Simulation summary

We ran r2SCAN on monoclinic VCo₂Ni₈ (No. 12) and found that its magnetic moment per atom is 0.65 μ_B/atom.

When monoclinic Bi₃MoO₇ (No. 5) is calculated with r²SCAN+U, the magnetic moment per atom is 0.00 μ_B/atom.

We ran r²SCAN+rVV10 on monoclinic ordered SiSe₁.₅S₀.₅ (No. 8) and found that its magnetic moment per atom is 0.00 μ_B/atom.

We ran r²SCAN+U on monoclinic Li₅Fe₂AlO₈ (No. 5) (remark: the magnetic order is undecided) and found that its magnetic moment per atom is 0.50 μ_B/atom.

When monoclinic ordered MgSiAs₁.₅P₀.₅ (No. 5) is calculated with r²SCANh, the magnetic moment per atom is 0.00 μ_B/atom.

Experiment gives unstrained Mn2CoSn (F-43m) a saturation moment per atom of 0.745 μB (polycrystal, 5 K, SQUID). We ran SCAN on Mn2CoSn (F-43m) (+2% biaxial strain in the (111) plane, other dimensions held) (remark: doubtful: the run may have ended in a false, metastable or unconverged electronic or spin state) and found that its magnetic moment per atom is 2.25 μ_B/atom.

When NaB12 (Fm-3m) is calculated with r2SCAN, the magnetic moment per atom is 0.00 μ_B/atom.

We ran r2SCAN on orthorhombic MnCu₂Au₅ (No. 55) and found that its magnetic moment per atom is 0.00 μ_B/atom.

We ran PBEsol on tetragonal FeAg₉Zn₂ (No. 123) and found that its magnetic moment per atom is 0.26 μ_B/atom.

We ran r²SCAN+rVV10 on monoclinic Hg₂In₄O₂S₅Cl₂ (No. 6) and found that its magnetic moment per atom is 0.00 μ_B/atom.

We ran r2SCAN on SnAsTe3 (R3m) and found that its magnetic moment per atom is 0.00 μ_B/atom.

We ran r2SCAN on orthorhombic CsCaCuF₆ (No. 74) and found that its magnetic moment per atom is 0.00 μ_B/atom.

When triclinic RbCrAs₂O₇ (No. 2) is calculated with r²SCAN+U, the magnetic moment per atom is 0.00 μ_B/atom.

We ran HSEsol on monoclinic Co₂Ag₂CuIr (No. 12) and found that its magnetic moment per atom is 0.86 μ_B/atom.

We ran PBEsol on tetragonal LaPdMnGe₂ (No. 119) ((110) biaxial strain, ε = +2%) and found that its magnetic moment per atom is 0.75 μ_B/atom.

We ran r²SCAN+rVV10 on rhombohedral ZnGa₉As₉S (No. 160) and found that its magnetic moment per atom is 0.00 μ_B/atom.